Simulation summary

DFT (r2SCAN) predicts that the cubic Mo3Ir (111) surface in Pm-3n (top layer half a plane of Ir, then 3 Mo) has a work function of 4.3 eV.
DFT (r2SCAN) predicts that the C15 YFe2 (111) surface (top layer Fe, then Y) has a work function of 3.2 eV.
In experiments on PdSe2 (puckered pentagonal layered, Pbca), the work function is 4.88 eV (film, 20 layers, Kelvin probe force microscopy). DFT (r2SCAN) predicts that the (100) surface of PdSe2 in C2/c (ending in Se over Pd) has a work function of 5.7 eV.
DFT (r2SCAN) predicts that the (10-11) surface of Y2FeRh3 in P63/mmc has a work function of 3.1 eV.
DFT-PBEsol predicts that the tetragonal TaCoCuAl (110) surface in P4mm (4.0 Å film) has a work function of 4.5 eV.
DFT (r2SCAN) gives the cubic Mn2NbAl (111) surface in Fm-3m (top layer Nb, then Mn) a work function of 3.3 eV.
r2SCAN+rVV10 gives the tetragonal AgCuHgGeTe4 (001) surface in I-4 (top layer half a plane of Te, then AgCu) a work function of 5.1 eV.
DFT (r2SCAN) gives the orthorhombic LaCuZn2 (001) surface in Cmcm (top layer half a plane of Zn, then Zn) a work function of 4.0 eV.
MS1 gives the monoclinic Pt5Ag6 (100) surface in C2/m (9.1 Å film) a work function of 5.3 eV.
DFT (r2SCAN) gives the (103) surface of Ba2PdO2F2 in I4/mmm (ending in half a plane of O over F) a work function of 4.2 eV.
DFT (r2SCAN) gives the tetragonal Ca4In2N (001) surface in I4_1/amd (top layer Ca2N, then Ca) a work function of 2.5 eV.
HSE06+D3(BJ) gives a sheet of PtTa2S4Se2 in C2/m (1 layer) (remark: doubtful) a work function of 5.3 eV.